1. Cs1 F3 (R-3m, #166): r2SCAN+rVV10 static permittivity 6.7
2. ferroelectric orthorhombic ZrO<sub>2</sub>, at p = 7.5 GPa: GGA-PBEsol static permittivity 23.4 [experiment: ZrO2 (phase not stated) at ambient pressure: static permittivity 25 (approximate value)]
3. Hf1 Mg1 O3 (R3c, #161): GGA-PBE static permittivity 17.7
4. Bi1 O6 Sb3 (P-1, #2): r2SCAN+rVV10 static permittivity 45.1
5. F4 Hg2 Pd1 (Immm, #71): r2SCAN+rVV10 static permittivity 9.2
6. F3 La1 (P-3m1, #164), at p = 12 GPa: GGA-PBEsol static permittivity 12.4 [experiment: F3 La1 (hexagonal, P-3c1) at ambient pressure: static permittivity 13]
7. In1 Li1 O2 (P4/nmm, #129), -0.75% isotropic strain within the (001) plane: PBE+D3(BJ) (remark: doubtful) static permittivity 42.8
8. Ta2O5 (Cmmm), started as Cmmm: DFT-LDA (remark: doubtful) static permittivity 104.6 [experiment: Ta2O5 (amorphous): static permittivity 25]
9. SrZn2N2 (P-3m1): r²SCAN static permittivity 20.6
10. Ge1 O6 Se2 (P2<sub>1</sub>/c, #14): r²SCAN static permittivity 7.4
11. Pt1 Rb2 S2 (Immm, #71), uniaxial strain ∥ [100]: -2.4%: GGA-PBE static permittivity 9.4
12. Cl1 O1 Sc1 (Pmmn, #59): r2SCAN+D4 static permittivity 8.7
13. B2 Ca1 Na2 O5 (C2, #5): r²SCAN static permittivity 6.1
14. Al3As2Sb (Imm2), +2% biaxial strain in the (001) plane, other dimensions held: GGA-PBEsol (remark: doubtful) static permittivity 12.9
15. ordered In<sub>0.5</sub>Ga<sub>0.25</sub>Al<sub>0.25</sub>N (Cm, #8): r²SCAN (remark: doubtful) static permittivity 11.0
16. ferroelectric LiNbO3 (R3c), -1% uniaxial strain along [1-100]: r²SCAN static permittivity 33.7 [experiment: unstrained LiNbO3 (R3c): static permittivity 28 (single crystal, along polar axis)]
17. In2 S3 (Ia-3, #206): r2SCAN+rVV10 static permittivity 16.0 [experiment: In2 S3 (I41/amd): static permittivity 13.5]
18. rutile GeO<sub>2</sub>, +1% equibiaxial strain in (001), other strain components zero: PBE+D3(BJ)-ATM (remark: doubtful) static permittivity 16.0 [experiment: unstrained GeO2 (P42/mnm): static permittivity 14.5 (single crystal, in the basal plane, infrared reflectance)]
19. Ge1 Pt1 Zr1 (F-43m, #216), at p = 2 GPa: GGA-PBEsol static permittivity 20.4
20. Na1 O4 Re1 (I4<sub>1</sub>/a, #88): r2SCAN+rVV10 static permittivity 6.7
21. Br4 Cu3 Rb1 (I222, #23): r2SCAN+rVV10 static permittivity 7.9
22. Bi1 Br1 Cl5 Li3 (P1, #1): r²SCAN static permittivity 14.8
23. ICl3 (P-1): r2SCAN+D4 static permittivity 6.2
24. Al3 As2 P1 (P3m1, #156), +1.5% equibiaxial strain in (0001), other strain components zero: GGA-PBEsol static permittivity 11.5
25. Li2 Mg1 O2 (P-3m1, #164): PBE+D4 static permittivity 9.3
26. Cs2AgYF6 (Fm-3m): HSE static permittivity 12.6
27. ordered Cs<sub>0.25</sub>Li<sub>0.75</sub>Cl (I-4m2, #119): r²SCAN static permittivity 5.3
28. TaO2(ClO2) (P21): r²SCAN static permittivity 28.6
29. N2 Sc1 Y1 (R3m, #160), fixed ScInN<sub>2</sub> cell: GGA-PBEsol static permittivity 12.6
30. Lu2TeS2 (Immm): r²SCAN static permittivity 13.9
31. Na2 O6 Si1 (P321, #150): r²SCAN static permittivity 6.7
32. Cs1 O8 P2 Sb1 (P-3, #147), uniaxial strain ∥ [0001]: +1.6%: GGA-PBEsol static permittivity 7.4